According to PET-OMAD-S (machine-learned potential), B2 iron monosilicide (-1.5% [001] uniaxial strain) has a volume of 10.1 Å³ per atom.
According to r²SCAN+rVV10, NbAlInTe5 (#4) has a volume of 33.2 Å³ per atom.
At the DFT (PBEsol) level, Hf6CNO (#149) (-1.5% [1-100] uniaxial strain) shows a volume of 15.1 Å³ per atom.
At the DFT (r2SCAN) level, Al2Pt3Ca (#191) shows a volume of 17.6 Å³ per atom.
At the DFT (r2SCAN) level, Fr3Hg2F7 (I4/mmm) shows a volume of 21.7 Å³ per atom.
At the DFT (r2SCAN) level, InTiRu2 (#123) shows a volume of 15.4 Å³ per atom.
According to DFT (r2SCAN), Zn2AgCu3 (#12) has a volume of 13.2 Å³ per atom.
According to PET-OMAD-S (machine-learned potential), La2IrO5 (I4/m) has a volume of 14.8 Å³ per atom.
According to DFT (LDA), Zn3MgSeSTe2 (#6) has a volume of 24.7 Å³ per atom.
According to MS1, Ag2GeCdCl6 (R3) has a volume of 24.9 Å³ per atom.
At the PET-OMAD-S (machine-learned potential) level, PtZr7Si8 (#8) shows a volume of 17.0 Å³ per atom.
At the r²SCAN+rVV10 level, Zr2HfSb4 (#122) shows a volume of 23.6 Å³ per atom.
At the r²SCAN+rVV10 level, HgTe4 (#152) shows a volume of 32.7 Å³ per atom.
At the r²SCAN+rVV10 level, strontium bismuth tantalate (#36) shows a volume of 16.3 Å³ per atom. Experimentally, SrBi2Ta2O9 (Cmc21) has a volume of 13.65 Å³/atom (diffraction).
According to DFT (r2SCAN), SnSbF5 (Cc) has a volume of 17.0 Å³ per atom.
At the DFT (PBEsol) level, UCoBa2O6 (#225) shows a volume of 14.1 Å³ per atom.